Simulation summary

Calculations on stannite Cu2HgGeTe4 (space group I-42m, tetragonal) (temperature: 300) with HSE06 (remark: k-mesh untested) yield a lattice thermal conductivity along the most conductive direction at room temperature from the Boltzmann transport equation with HSE06 of 2.91 W/(m K), a mean phonon thermal conductivity κ_ph at room temperature for isotopically pure material (Boltzmann transport, HSE06) of 2.73 W/(m K), a BTE-calculated a-axis lattice thermal conductivity κ_L at room temperature at the HSE06 level of 2.91 W/(m K), a κ_L along b at room temperature (BTE, HSE06) of 2.91 W/(m K) and a c-axis lattice thermal conductivity at room temperature from the Boltzmann transport equation with HSE06 of 2.29 W/(m K).
With HSE06, we obtain for CaGe(PO4)2 (space group C2/c, monoclinic) a lattice thermal conductivity along the most conductive direction at room temperature from the Boltzmann transport equation with HSE06 of 4.81 W/(m K).
Calculations on Ag4ZnP12 (space group P21, monoclinic) (temperature: 300) with HSE06 yield a lattice thermal conductivity along the most conductive direction at room temperature from the Boltzmann transport equation with HSE06 of 1.46 W/(m K), a mean phonon thermal conductivity κ_ph at room temperature for isotopically pure material (Boltzmann transport, HSE06) of 1.09 W/(m K), a four-phonon scattering fraction for heat-carrying phonons at room temperature (BTE, HSE06) of 18.3 %, a cutoff MFP giving half of the total lattice thermal conductivity at room temperature by the BTE with the HSE06 hybrid functional of 27.7 nm, a BTE-calculated a-axis lattice thermal conductivity κ_L at room temperature at the HSE06 level of 0.67 W/(m K) and a κ_L along b at room temperature (BTE, HSE06) of 1.23 W/(m K).
Calculations on chalcopyrite CuGaTe2 (temperature: 300) with HSE06+D3 yield a lattice thermal conductivity along the most conductive direction at room temperature from the Boltzmann transport equation with HSE06 of 14.57 W/(m K), a mean phonon thermal conductivity κ_ph at room temperature for isotopically pure material (Boltzmann transport, HSE06) of 14.20 W/(m K), a four-phonon scattering fraction for heat-carrying phonons at room temperature (BTE, HSE06) of 17.5 %, a cutoff MFP giving half of the total lattice thermal conductivity at room temperature by the BTE with the HSE06 hybrid functional of 323.5 nm, a BTE-calculated a-axis lattice thermal conductivity κ_L at room temperature at the HSE06 level of 13.62 W/(m K) and a κ_L along b at room temperature (BTE, HSE06) of 13.62 W/(m K). When CuGaTe2 (I-42d) is measured, the thermal conductivity is 8 W/(m K) (polycrystal, 295 K, laser flash with Dulong-Petit heat capacity).
With HSE06, we obtain for AgCdGaTe3 (space group Cm, monoclinic) a lattice thermal conductivity along the most conductive direction at room temperature from the Boltzmann transport equation with HSE06 of 2.45 W/(m K) and a HSE06 gain in phonon thermal conductivity at room temperature on removing isotope scattering of 0.58 %.
With HSE06, we obtain for orthorhombic MgSnN2 a lattice thermal conductivity along the most conductive direction at room temperature from the Boltzmann transport equation with HSE06 of 48.97 W/(m K).
Calculations on Sc6TeO12 (space group R-3) with HSE06 yield a lattice thermal conductivity along the most conductive direction at room temperature from the Boltzmann transport equation with HSE06 of 9.61 W/(m K).
Calculations on FeGa3 (space group P42/mnm, tetragonal) (temperature: 300) with HSE06 yield a lattice thermal conductivity along the most conductive direction at room temperature from the Boltzmann transport equation with HSE06 of 6.54 W/(m K), a mean phonon thermal conductivity κ_ph at room temperature for isotopically pure material (Boltzmann transport, HSE06) of 6.57 W/(m K), a four-phonon scattering fraction for heat-carrying phonons at room temperature (BTE, HSE06) of 4.0 %, a cutoff MFP giving half of the total lattice thermal conductivity at room temperature by the BTE with the HSE06 hybrid functional of 63.0 nm, a BTE-calculated a-axis lattice thermal conductivity κ_L at room temperature at the HSE06 level of 6.54 W/(m K) and a κ_L along b at room temperature (BTE, HSE06) of 6.54 W/(m K). As measured, it has a thermal conductivity of 3.2 W/(m K) (300 K, less the electrons' part, lattice part).